DFT results

With LDA, we obtain for GaN2Y in #156 ((11-20) plane strained biaxially by -2.25%) a calculated electronic band gap of 0.9 eV.

With optB86b-vdW, we obtain for orthorhombic InS a calculated electronic band gap of 0.7 eV. Measurements on it find a band gap of 1.9 eV (orthorhombic).

Calculations on a two-dimensional crystal of GeSe5Sn2Te with r2SCAN yield a calculated electronic band gap of 0.0 eV.

With r2SCAN, we obtain for CrFO3Rb in #9 a calculated electronic band gap of 3.1 eV.

Calculations on As4Si3 in #215 with PBE yield a calculated electronic band gap of 0.4 eV.

Calculations on H2V in #194 with r2SCAN yield a calculated electronic band gap of 0.0 eV.

Calculations on Ba2KNPo in #63 with HSE06 yield a calculated electronic band gap of 1.6 eV.

Calculations on CN4Sr2 in #12 (spin polarisation off) with r2SCAN yield a calculated electronic band gap of 0.0 eV.

Calculations on BeF2 in #225 with HSE06@PBE yield a calculated electronic band gap of 8.6 eV.

With r2SCAN, we obtain for CsNa2O2Rb in #129 a calculated electronic band gap of 2.8 eV.

With LDA, we obtain for Pb2S2SeSn in #139 ((001) plane strained biaxially by +0.75%) a calculated electronic band gap of 0.0 eV.

Calculations on Hg2As3F in C2/c with HSE06 yield a calculated electronic band gap of 1.4 eV.

With r2SCAN, we obtain for Co2NiP in I-4 a calculated electronic band gap of 0.0 eV.

Calculations on LaB6 in Pm-3m (-0.8% biaxial strain in the (001) plane) with PBE yield a calculated electronic band gap of 0.0 eV.

Calculations on B2BaHfO6 in #148 with HSE06 yield a calculated electronic band gap of 6.6 eV.

Calculations on ordered InSe0.5S0.5 in #160 with HSE06@PBE yield a calculated electronic band gap of 0.9 eV.

With r2SCANh, we obtain for half-Heusler MgNaP a calculated electronic band gap of 2.6 eV.

Calculations on Bi2I6Sn3 in #166 with HSE06 yield a calculated electronic band gap of 0.6 eV.

With HSE06@PBE, we obtain for AsGa ((001) plane strained biaxially by -3%) a calculated electronic band gap of 1.4 eV. In the lab, unstrained AsGa (zincblende, F-43m) shows a band gap of 1.42 eV (298 K).

With r2SCAN, we obtain for OTeU in #129 a calculated electronic band gap of 0.0 eV. As measured, OTeU (P4/nmm) has a band gap of 0 eV (a metal, no gap).

With HSE06@PBE, we obtain for ordered Cd0.5Zn0.5Te in #156 (uniaxial strain ε = -0.8% along [1-100]) a calculated electronic band gap of 1.5 eV.

Calculations on Mn5SbTe8 in #166 with HSE06 yield a calculated electronic band gap of 0.7 eV.

Calculations on F4Hg2Pb in #129 with G0W0 with spin-orbit coupling yield a calculated electronic band gap of 3.8 eV.

With r2SCAN+rVV10, we obtain for Ba2IP in #166 a calculated electronic band gap of 1.4 eV.

Calculations on FO6P2Y in #122 with HSE06 yield a calculated electronic band gap of 7.8 eV.

Calculations on BeHgS2 in #115 with HSE06@PBE yield a calculated electronic band gap of 2.2 eV.

With HSE06, we obtain for KBiTi2O6 in P4mm a calculated electronic band gap of 3.7 eV. Experimentally, K0.5Bi0.5TiO3 (alloy, P4mm) has an optical gap of 3.01 eV (ceramic, direct, (αhν)^2 plot, UV-visible Tauc plot).

With r2SCAN+rVV10, we obtain for Hg2I2ClF in Cm a calculated electronic band gap of 2.2 eV.

With HSE06, we obtain for CuIn2LiS4 in #82 a calculated electronic band gap of 2.1 eV.

With HSE06, we obtain for PdSSn in #29 a calculated electronic band gap of 0.4 eV.

With HSE06, we obtain for CsMoAsO6 in Pnma a calculated electronic band gap of 3.5 eV.

With r2SCAN, we obtain for BiIO4 in #4 a calculated electronic band gap of 3.5 eV. Measurements on BiIO4 (Pca21) find an optical gap of 3.2 eV (powder, indirect, hydrothermal 24 h, 30 nm crystallites, diffuse reflectance Tauc plot).